Computed values

r2SCAN+rVV10 with HSE06 band edges predicts that Li₃TaO₄(001) (C2/c) covered by ZrOS(100) (P2₁3) has a valence offset (film less substrate) of 1.47 eV and a conduction offset (film less substrate) of -1.20 eV.
HSE06+BSE gives rhombohedral ordered Mg₀.₅Zn₀.₅CN₂ in R3̄m (1/1 superlattice) a binding energy of the lowest direct exciton of 0.782 eV and a refractive index at 589 nm with excitons of 2.024.
r²SCAN gives YCu2Ge2 in I4/mmm a mean Bader charge (Y) of 1.71 e, a mean Bader charge (Cu) of -0.16 e and a mean Bader charge (Ge) of -0.69 e.
r2SCAN with the coupling to phonons gives Ti2V3C5 in C2/m a Sommerfeld coefficient γ in r2SCAN of 18.50 mJ/(mol K²).
r2SCAN+rVV10 predicts that cubic Fr₂LiCmI₆ in Fm3̄m has a distance to the next valence band of its spin of 0.00 eV.
r2SCAN+rVV10 gives melt-quenched amorphous Hf₀.₅₈La₀.₃₅Y₀.₀₇O₁.₇₉ (remark: a learned potential made the glass) a density of 7.869 g/cm³, a Young's modulus of 107.567 GPa, a mean coordination of the cations of 6.437, a mean bond length of 2.263 Å and a formation energy of -3.766 eV/atom.
r²SCAN gives an orthorhombic Ba₆Mg₇F₂₆(001) slab in Immm (Mg-terminated, with 4 F and 3 Ba beneath) an outer atoms move out from slab middle (Mg) of -0.24 Å.
HSE12s gives a sheet of SiSbTe3 in R-3 (4 layers) a calculated smallest direct gap of 1.052 eV. In experiments on bulk SiSbTe3 (R-3), the band gap is 0.6 eV (powder, optical absorption edge).
r²SCAN predicts that cubic CrFe₆Ge in Pm3̄ has an electrons per atom (filled shells, Ge 4p) of 3.3 and a band centre from the Fermi level (filled shells, Ge 4p) of -4.61 eV.
SCAN gives α-dibismuth trimolybdenum dodecaoxide a calculated least direct gap of 2.87 eV. Measurements on it find a band gap of 2.88 eV.
LDA predicts that trigonal InAl₅P₂As₄ in P3m1 (P = 1.5 GPa) has a volume of 22.0 Å³/atom.
r2SCAN+rVV10 gives monoclinic NaUBr₄ in C2/m a volume of 33.4 Å³/atom.
r²SCAN gives Mg3N2 in R-3c an isochoric specific heat at 298 K of 0.922 J/(g K).
r2SCAN+rVV10 gives hexagonal Rb₃NbBr₈ in P6₃mc a mean Bader basin volume (Rb) of 29.4 Å³, a mean Bader basin volume (Nb) of 12.2 Å³ and a mean Bader basin volume (Br) of 38.6 Å³.
r2SCAN+rVV10 with HSE06 band edges predicts that Sᵢ in orthorhombic La₄Bi₂S₉ in Pnma (defect formation energy minimized over growth conditions) (remark: further charges may be stable) has a formation energy with Fermi level at valence band top (charge 0) of 1.50 eV, a formation energy with Fermi level at valence band top (charge -1) of 3.73 eV and a formation energy with Fermi level at valence band top (charge -2) of 4.88 eV.
r2SCAN+rVV10 gives tetragonal Ca₂AgSb in P4/mmm a permittivity at 633 nm (ε1) of -1.5 and a permittivity at 633 nm (ε2) of 11.
LDA gives the (110) surface of Au2GaSb in I-42d (11.2 Å film) a density of states within about 0.2 eV of the Fermi level of 0.386 states/eV per atom.
GGA-PBEsol gives rhombohedral Ta₃Mo₄ in R3̄m a lowest optical phonon at the zone centre (negative if imaginary) of 133.1 cm⁻¹, a resistivity from phonons at 300 K (in the basal plane) of 4.369 μΩ cm, a resistivity from phonons at 300 K (along c) of 5.492 μΩ cm, an electron-phonon coupling constant λ of 0.206 and an electrons' mean free path at 300 K of 20.23 nm.
r²SCAN predicts that tetragonal V₃Pt₅ in P4/mmm has a formation energy of -0.59 eV/atom.
HSE06+SOC gives holes in the valence band of hexagonal Ag₂HfF₆ in P6̄2m (remark: The holes are so heavy that they may hop rather than move in bands, which the calculation assumes) a Seebeck coefficient at 300 K (doping 1e+18 per cm³) of 756 μV/K, a Seebeck coefficient at 300 K (doping 1e+19 per cm³) of 557 μV/K, a Seebeck coefficient at 300 K (doping 1e+20 per cm³) of 360 μV/K and a Seebeck coefficient at 300 K (doping 1e+21 per cm³) of 174 μV/K.
r2SCAN+U predicts that the (10-2) surface of Cs2Cr(SO4)2·6H2O in P21/c (ending in H over O, half a plane of H, half a plane of H, H and O) has an outer atoms move out from slab middle (H) of 0.26 Å.
r²SCAN gives ScMgPdCu in F-43m (remark: metallic, and in good metals electrons carry most of the heat) an electronic thermal conductivity by Wiedemann Franz at 300 K of 62 W/(m K), a bulk over shear modulus of 2.74, a longitudinal sound speed of 4.95 km/s, a transverse sound speed of 2.45 km/s, a mean sound speed of 2.75 km/s, a Debye temperature of 322 K and a minimum lattice thermal conductivity of 0.85 W/(m K).
DD-RSH-CAM gives Si_B in triclinic Cd₂B₂O₅ (cadmium pyroborate) in P1̄ (Wyckoff 2i, at 0.33 0.33 0.66 in direct coordinates) a transition level above valence band (+1/-1) of 5.60 eV and a transition level below conduction band (+1/-1) of 0.67 eV.
HSE gives cubic Na₃SbS₄ (sodium thioantimonate) in I4̄3m a calculated band gap of 3.11 eV.